Computed values

1. SnNb₂F₁₁ (Ibam, #72): r2SCAN mean atomic volume 15.3 Å³/atom
2. BeSiBiP (Cc): r2SCAN mean atomic volume 21.2 Å³/atom
3. Ru3P2 (P-3m1): r2SCAN mean atomic volume 13.8 Å³/atom
4. LiYO₂ (P4/nmm, #129): MACE-MPA-0+D3(BJ) (machine-learned potential) mean atomic volume 12.5 Å³/atom; vs lab value: LiYO2 (P21/c): volume 12.87 Å³/atom (diffraction)
5. ordered GaP₀.₂As₀.₆Sb₀.₂ (R3m, #160): PBEsol mean atomic volume 23.3 Å³/atom
6. HfSn3O8 (P2), at 3 GPa: PET-OMat-S (machine-learned potential) mean atomic volume 12.2 Å³/atom
7. Co₄Ni (Immm, #71): PET-OMat-S (machine-learned potential) mean atomic volume 10.8 Å³/atom
8. Li₂PtIn (F4̄3m, #216): r2SCAN mean atomic volume 15.8 Å³/atom
9. Cs₃Rb₂InI₆ (C2/m, #12): r²SCAN+rVV10 mean atomic volume 51.0 Å³/atom
10. W₂N (P6₃/mmc, #194): r²SCAN+SOC mean atomic volume 12.1 Å³/atom
11. bcc Au: PBEsol+D3 mean atomic volume 17.0 Å³/atom; vs lab value: Au (Fm-3m): volume 16.88 Å³/atom (293 K, diffraction)
12. TiTa3Nb2C6 (P3m1): revTPSS mean atomic volume 11.0 Å³/atom